DFT results

- Hf4PSe5 (C2/m): DFT-r2SCAN colour CIELAB (L*) 73, colour CIELAB (a*) 1, colour CIELAB (b*) 8, colour CIELAB (C*) 8
- monoclinic Ba2BiO6Ta: DFT-r2SCAN volume 16 Å³/atom
- Ga5La3O12 (Pm): DFT-HSE06 calculated band gap 4.5 eV
- Ga2Se3(110) slab (I4_1md), outermost layer half a plane of Ga2Se2, subsurface Se, from the bulk band edges: DFT-HSE06 surface ionization energy 6.0 eV
- AlCaO6ScSi (P2_1/c), at T = 600 K: DFT-r2SCAN median free path (heat carriers) 9.0 nm, median speed (heat carriers) 3.9 km/s, median lifetime (heat carriers) 2.2 ps
- HoBi2O4Cl (P4/mmm), holes: DFT-HSE06 Seebeck coefficient at 900 K (doping 1e+18 per cm³) 731 μV/K, Seebeck coefficient at 900 K (doping 1e+19 per cm³) 533 μV/K, Seebeck coefficient at 900 K (doping 1e+20 per cm³) 338 μV/K, Seebeck coefficient at 900 K (doping 1e+21 per cm³) 163 μV/K
- Cd5Hg2Te7 (R3m): DFT-PBEsol volume 34 Å³/atom
- CRhRu2Sc (P4/mmm): DFT-r2SCAN elastic constant (C11) 496 GPa, elastic constant (C12) 126 GPa, elastic constant (C13) 129 GPa, elastic constant (C33) 470 GPa, elastic constant (C44) 121 GPa, elastic constant (C66) 128 GPa
- Sr3Zn4Al2 (C2/m): DFT-r2SCAN permittivity at 633 nm (ε1) -10, permittivity at 633 nm (ε2) 18
- CsCl-type CdTm (Pm-3m): vdW-DF2 volume 27 Å³/atom [lab value: volume = 24.21 Å³/atom (diffraction)]
- ditantalum nitride (11-2-1) grown on terbium arsenide (100): r2SCAN+rVV10 work of separation 2.01 J/m², shortest distance across 2.47 Å, contact potential 0.34 eV
- AlBa2Bi2 (Ibam): r2SCAN+rVV10 states at Fermi level with spin-orbit coupling 0.52 per eV per atom